DFT results

| Crystal | Symmetry | Case | Theory | Remark | Result | measured |
|---|---|---|---|---|---|---|
| rubidium metaborate (RbBO₂) | Fd-3m | - | DFT (PBEsol) | - | ΔH_f -2.1 eV per atom | RbBO2 (R-3c): formation enthalpy -232 kcal/mol (298 K) |
| FeTiNbO₆ | Pna2₁ | - | r2SCAN+U | - | magnetic moment 0.0 μ_B/atom | - |
| ScTiBe₂Ge₂ | P6₃/mmc | - | r2SCAN meta-GGA | - | cell volume per atom 14 Å3/atom | - |
| InGaSe2 | R3m | - | PBE+D3(BJ) | without LO-TO splitting | maximum zone-center phonon frequency (no LO-TO splitting) 263 cm⁻¹ | - |
| LaPd₂Si₂ | I4/mmm | - | r2SCAN meta-GGA | - | phonon-limited electrical resistivity at 300 K in the lowest-resistivity direction 10.78 μΩ-cm; resistivity anisotropy ρ_max/ρ_min 2.36; phonon-limited resistivity at 77 K from the Ziman formula (r2SCAN) 3.03 μΩ-cm; phonon-limited (1/ρ)(dρ/dT) at T = 300 K from r2SCAN 0.36 % per K; Drude momentum relaxation time at T = 300 K calculated with r²SCAN 10.2 fs; r2SCAN plasma frequency 5.23 eV | - |
| ThRu2B2 | Fddd | - | r2SCAN with the coupling to phonons | - | electronic heat capacity coefficient γ_el (r2SCAN functional) 4.61 mJ/(mol K²) | - |
| rock-salt strontium oxide | Fm-3m | (001) in-plane biaxial strain of -1% | GLLB-SC | - | theoretical bandgap 6.8 eV | unstrained SrO (rocksalt, Fm-3m): band gap 6.1 eV (powder, O K-edge XES and XAS) |
| RbBeP | Cmcm | - | r2SCAN+rVV10 | - | ρ 2.47 g/cc; energy relative to the most stable decomposition products 238 meV per atom; cohesive energy of the solid 3.11 eV per atom | - |
| NaFe(TeO₃)(OH)₂ | Ima2 | - | r2SCAN+U | - | ΔH_f -1.4 eV per atom | - |
| B2 ScRu | Pm-3m | - | r2SCAN meta-GGA | - | magnetic moment 0.0 μ_B/atom | - |
| WSSe | P-3m1 | two-dimensional (2D) nanosheet, 2 layers thick | PET-OMat-S+D3(BJ) (machine-learned potential) | - | energy of cleavage 0.6 J m⁻² | - |
| Cs₃TlCl₄ | Pm-3m | - | r2SCAN meta-GGA | - | magnetic moment 0.0 μ_B/atom | - |
| Pb₂GeSiO₆ | Pmn2₁ | - | r2SCAN meta-GGA | - | theoretical bandgap 3.5 eV | - |
| CaPuF5 | P4/mmm | - | r2SCAN meta-GGA | the magnetic order is undecided | highest magnetic moment on any atom 4.60 μ_B; magnetization 0.67 T; energy by which FM order is favored over the best competing order 1 meV per magnetic atom | - |
| Nb₂O₄(TeO₃) | C2 | - | r2SCAN+D4 | - | min. optical phonon freq. (Γ point) 66 cm⁻¹; highest Γ-point phonon frequency including LO–TO splitting 951 cm⁻¹; smallest principal static dielectric constant 17.20 | - |
| CsNa(IO3)2 | R3 | - | HSE06 hybrid DFT | - | theoretical minimum direct band gap 4.73 eV | - |
| ReIrSi₂ | P2₁ | - | r2SCAN+rVV10 | - | ρ 13.29 g/cc; energy relative to the most stable decomposition products 103 meV per atom; cohesive energy of the solid 6.74 eV per atom | - |
| yttrium nickel borocarbide (YNi₂B₂C) | I4/mmm | (100) slab, 7.0-Å-thick slab | DFT (PBEsol) | - | mean nearest-neighbour distance 1.822 Å; film thickness t from the outermost nuclear positions 5.458 Å; shortest interatomic contact 1.457 Å | - |
| sarcopside-type Ni3(PO4)2 | P21/c | - | r2SCAN+U | - | ρ 4.38 g/cc; energy relative to the most stable decomposition products -31 meV per atom | - |
| YLF (LiYF₄) | I4₁/a | - | r2SCAN meta-GGA | - | bulk modulus B 87 GPa | bulk modulus 81 GPa |
| YbBe2N2 | P-3m1 | - | r2SCAN meta-GGA | - | theoretical bandgap 0.0 eV | - |
| YScN₂(110) | P4/mmm | 7.0-Å-thick slab | r2SCAN meta-GGA | - | surface IP 3.2 eV | - |
| BaBOF₃ | P4₁2₁2 | - | r2SCAN meta-GGA | - | ρ 4.82 g/cc; cohesive energy of the solid 5.84 eV per atom | - |
| Cd₃F₂Br₂Cl₂ | Fmmm | - | r2SCAN meta-GGA | - | ε_∞ (isotropic average) 2.859 | - |
| LiNiMnO₄ | Imma | - | r2SCAN meta-GGA | - | ρ 4.62 g/cc; energy relative to the most stable decomposition products 10 meV per atom; cohesive energy of the solid 4.78 eV per atom | - |
| GdLu2ScAl4 | P4/mmm | - | r2SCAN meta-GGA | - | bulk modulus B 71 GPa | - |
| silver tetraiodozincate (Ag₂ZnI₄) | I-4 | - | r2SCAN+rVV10 | - | ρ 5.45 g/cc; energy relative to the most stable decomposition products 3 meV per atom; cohesive energy of the solid 2.41 eV per atom | - |
| CeIrSb | P6₃mc | - | r2SCAN meta-GGA | - | ρ 10.98 g/cc; energy relative to the most stable decomposition products 69 meV per atom; Fermi-level density of states 0.16 per eV per atom | - |
| Sc3Sn | Pm-3m | - | DFT (PBE) | - | theoretical bandgap 0.0 eV | - |
| LuYCl₆ | R3 | - | r2SCAN+rVV10 | - | ρ 3.41 g/cc; energy relative to the most stable decomposition products 10 meV per atom; cohesive energy of the solid 4.75 eV per atom | - |
| CaLaTc₄Si₄ | P4/mmm | - | a learned potential, quasi-harmonic to first order, on a structure that the potential relaxed and DFT didn't | - | thermal expansion coefficient along the c axis at 300 K from a machine-learned potential 16.7 ppm/°C | - |
| CaPa₂N₄ | P2/m | - | HSE06 hybrid DFT | - | theoretical bandgap 2.6 eV | - |